Values from experiment

ScMn6Ge6 (HfFe6Ge6 type, P6/mmm, Z = 1) by measurement -> volume of the conventional unit cell 187.9 Å³
NiO (Fm-3m, Z = 4, powder XRD) by measurement -> volume of the conventional unit cell 72.51 Å³
Sr2CuF6 (P-4b2, Z = 4, diffraction) by measurement -> volume of the conventional unit cell 536.6 Å³
C4H4BF2 (P21/c, 44 atoms per cell, 150 K, diffraction) by measurement -> volume of the conventional unit cell 441.5 Å³